Simulation summary

F4 Rb2 V1 (I4/mmm, no. 139), temperature: 300 by Boltzmann equation in PET-OMat, on a structure that the potential relaxed and DFT didn't => average phonon thermal conductivity at room temperature from Boltzmann transport with an ML potential 1.67 W/mK, κ_L along the highest-κ_L direction (BTE, MLIP, 300 K) 1.98 W/mK, lattice thermal conductivity along the least conductive direction at room temperature (BTE, machine-learned potential) 1.06 W/mK, anisotropy factor κ_lat(max)/κ_lat(min) at room temperature from the BTE with MLIP force constants 1.88, MLIP-BTE average κ_lat at room temperature with no isotope scattering 1.68 W/mK, MLIP-predicted mean relative line width of the phonon modes at room temperature from the Peierls-Boltzmann equation 7.50 %
Mg2 Mo3 O8 (P6₃mc, no. 186) by r2SCAN+U => mass-specific heat capacity at room temperature 0.504 J g⁻¹ K⁻¹
Cl12 Np1 Tl6 (P-1, no. 2) by r2SCAN+U => average atomic basin volume of thallium from Bader analysis 31.2 Å^3, average atomic basin volume of neptunium from Bader analysis 18.5 Å^3, average atomic basin volume of chlorine from Bader analysis 33.7 Å^3
orthorhombic SmMnO₃ by r2SCAN+U (remark: 4f levels left out; 4f moments left out) => pressure coefficient of the band gap dE_g/dP -42.8 meV/GPa, computed volume deformation potential of the band gap a_V 6.82 eV, computed hydrostatic deformation potential of the lowest direct gap (dE/d ln V) 6.71 eV, d ln M/d ln V 0.16, K 159 GPa; vs measured: bulk modulus 149 GPa (orthorhombic perovskite, 300 K, synchrotron powder XRD in diamond anvil cell)
Ba1 In1 Sr1 Zn6 (P-3m1, no. 164), P-3m1 ordering, 0% unlike pairs by HSE06 hybrid DFT => computed bandgap 0.00 eV
Ce1 Mo1 N4 Sr1 (P2₁/m, no. 11) by r2SCAN shifted to the HSE06 gap => index of refraction at 589 nm almost perpendicular to the ab-plane 2.65, n (E ∥ b, λ = 589 nm) 3.08, refractive index at 589 nm for light polarized at 3° to a 3.28
Ca2 O3 Pd1 (Immm, no. 71) by r2SCAN shifted to the HSE06 gap => computed absorption onset energy minus bandgap 1.42 eV, optical absorption edge at 10 μm⁻¹ (direct transitions only) 3.47 eV, 589 nm absorption coefficient due to k-conserving transitions 0.00 per μm, ideal solar cell efficiency for a 0.5 μm thick absorber with direct absorption only 1.9 %
Ge2 In1 Y2 (P4/mbm, no. 127) by r2SCAN meta-GGA => average net Bader charge per Y atom 1.59 e, average net Bader charge per In atom -0.41 e, average net Bader charge per Ge atom -1.38 e
Ge2 S1 Se1 (Pmc2₁, no. 26) by HSE06 hybrid DFT => computed bandgap 1.55 eV; vs measured: Ge2 S1 Se1 (alloy, Pnma): band gap 1.38 eV (polarised absorption and photoreflectance)
Ge1 Sr1 Te2 (P4/mmm, no. 123), constrained to the CaGeTe₂ lattice by DFT (PBEsol) => computed bandgap 0.65 eV
P63/mmc Be(0001) on Fm-3m CdO(100) by r2SCAN+rVV10 (remark: this method failed a lab check: work of separation) => work of separation W_sep 1.73 J/m²
Hf5 S8 Se2, two-dimensional (2D) nanosheet by DFT-LDA => computed widest DOS gap near the Fermi level E_F 0.969 eV, computed highest occupied to lowest unoccupied eigenvalue gap 0.969 eV
Ir1 Mg6 Rh2 (P-3m1, no. 164) by r2SCAN meta-GGA => formation enthalpy -0.34 eV per atom
Ti2Sn3 (Fdd2) by r2SCAN meta-GGA => electronic density of states near the Fermi level (within about 0.2 eV) 0.723 states/eV per atom
Li1 Pb1 Pd1 (P6₃/mmc, no. 194) by r2SCAN meta-GGA => first-neighbor distance r(Pd–Pb) 2.74 Å, nearest-neighbour spacing d(Li–Li) 2.90 Å
As4 Ba3 Si2 (C2/c, no. 15) by r2SCAN+rVV10 => phononic thermal conductivity κ_ph parallel to the crystallographic a axis at room temperature from the BTE at the r2SCAN level 1.43 W/mK, lattice thermal conductivity along the b axis at room temperature (BTE, r2SCAN) 1.29 W/mK, lattice thermal conductivity κ_L in the c direction at room temperature from the phonon BTE with the r2SCAN functional 1.32 W/mK, phonon mean-free-path at a normalised accumulated thermal conductivity of 0.5 at room temperature (Peierls–Boltzmann equation, r²SCAN) 21.9 nm, isotope-pure κ_ph at room temperature, averaged over directions (BTE, r2SCAN) 1.43 W/mK, Γ_4ph/Γ_total of heat-carrying phonons at room temperature (r2SCAN, BTE) 12.0 %